Calculated properties

compound & space group & case & expt. & theory & remark & result \\
\hline
La₆Ir₄Pd & No. 121 & - & - & DFT (r2SCAN) & - & bulk modulus 83 GPa \\
C14H19IN2 & P-1 & - & - & r2SCAN+rVV10 & - & average electron effective mass 13.00 m_e \\
Te₀.₅₅Se₀.₂₇Si₀.₁₁Sb₀.₀₇ glass & - & - & - & r2SCAN+rVV10 & a learned potential made the glass & density 4.988 g cm⁻³; E 16.455 GPa; average coordination number Z 2.423; average nearest-neighbor bond length 2.620 Å; energy of formation ΔE_f -0.062 eV atom⁻¹ \\
Y4GeS3 & I4/mmm & - & - & DFT (r2SCAN) & - & D(E_F) 0.31 per eV per atom \\
Ba₂PdPt₃Ge₄ & No. 115 & - & - & DFT (r2SCAN) & - & stiffness matrix element C11 158 GPa; stiffness matrix element C12 55.8 GPa; stiffness matrix element C13 74.0 GPa; stiffness matrix element C33 113 GPa; stiffness matrix element C44 41.3 GPa; stiffness matrix element C66 17.2 GPa \\
rhombohedral Bi₂Se₃ & - & - & electronic permittivity = 29 (in the basal plane, 298 K, from oscillator fit, free-carrier term separated, infrared reflectance) & r2SCAN+rVV10 and r2SCAN & - & orientationally averaged clamped-ion permittivity 15.80 \\
TlPO₃ & No. 114 & - & - & DFT (r2SCAN) & - & V/N 16.1 Å3/atom \\
Rh2O3(II)-type In₂O₃ & - & uniaxially strained by -1.5% along [010] & unstrained In2O3 (cubic bixbyite, Ia-3): band gap = 2.7 eV (single crystal, photoemission) & hybrid DFT (HSE06) & - & calculated direct band gap 2.553 eV \\
GaIn₄N₅ & No. 44 & - & - & DFT-PBEsol & - & formation energy per atom -0.08 eV atom⁻¹ \\
Ag₃TaS₄ & No. 215 & H interstitial & - & hybrid DFT (HSE06) & - & E(+/-) - E_VBM 1.54 eV; E_CBM - E(+/-) 1.24 eV \\
(021)-oriented Ti surface & No. 63 & Ti termination above Ti and Ti & - & DFT (r2SCAN) & - & local magnetic moment of the topmost Ti atoms 0.96 μ_B \\
β-Si₃N₄ & - & uniaxially strained by +1% along [0001] & unstrained Si3N4 (P63/m): volume = 10.39 Å³/atom (150 K, diffraction) & PET-OMat-S (machine-learned potential) & - & V/N 10.7 Å3/atom \\
KLiO & No. 129 & - & - & TASK & - & average electron effective mass 0.96 m_e \\
MgV₃Fe₈ & No. 160 & - & - & r2SCAN-L & doubtful & magnetic moment 1.15 μB/atom \\
(100)-oriented V₃Mn₂Ru surface & No. 123 & a half-occupied layer of V termination above Mn₂Ru & - & DFT (r2SCAN) & - & work function 3.57 eV \\
Ba2TiSe2S2 & I4/mmm & holes & - & r2SCAN+SOC & The undoped crystal's own electrons and holes change the coefficient by 10 μV/K or more up to 10²⁰ per cm³ at 300 K, up to 10²⁰ at 600 K and up to 10²¹ at 900 K, and the second set's often at heavier doping and lower temperature too. Those values, of which some even have their sign reversed, hang on the overlap, and on giving electrons and holes the same relaxation time. r2SCAN can close a real gap. HSE06 gives these bands a gap of 0.36 eV & max. power factor/τ (T = 300 K) 15 ×10¹⁰ W/(m K² s); max. power factor/τ (T = 600 K) 35 ×10¹⁰ W/(m K² s); max. power factor/τ (T = 900 K) 42 ×10¹⁰ W/(m K² s) \\
MgTiCu₄ & No. 123 & - & - & MS1 & - & average DOS within approximately ±0.4 eV of the Fermi level 0.463 states/eV per atom; spin polarisation of the electronic states near the Fermi level 15.50 %; largest on-site spin moment 0.435 μ_B \\
Cs₂FeBrF₆ & No. 139 & - & - & hybrid DFT (HSE06) & - & magnetic moment 0.50 μB/atom \\
La₆As₂PTe₃ & No. 12 & - & - & r2SCAN+rVV10 & - & stiffness matrix element C46 -10.8 GPa \\
filled skutterudite YFe₄P₁₂ & - & - & - & DFT (r2SCAN) & - & shear modulus of elasticity 127 GPa; E 303 GPa \\
Ag6GaSn & P4/mmm & - & - & DFT (r2SCAN) & - & bulk modulus 92 GPa \\
Y₂Ir₃ZnGa₄ & No. 115 & - & - & DFT (r2SCAN) & - & imaginary part of the interband dielectric function at 0.5 eV 72; imaginary part of the interband dielectric function at 0.75 eV 59; imaginary part of the interband dielectric function at 1 eV 38; imaginary part of the interband dielectric function at 1.25 eV 27; imaginary part of the interband dielectric function at 1.5 eV 24; imaginary part of the interband dielectric function at 2 eV 14 \\
Hg₂ZnTe₃ & No. 9 & at T = 300 K & - & r2SCAN+rVV10 & - & cubic-to-harmonic force ratio in percent at classical thermal displacements 25; four-phonon percentage of the total scattering rate of heat-carrying phonons 34; percentage of κ_lat carried by phonon coherences 16 \\
La₂Rh₂PdGe₃ & No. 38 & - & - & DFT (r2SCAN) & - & calculated bandgap energy 0.00 eV \\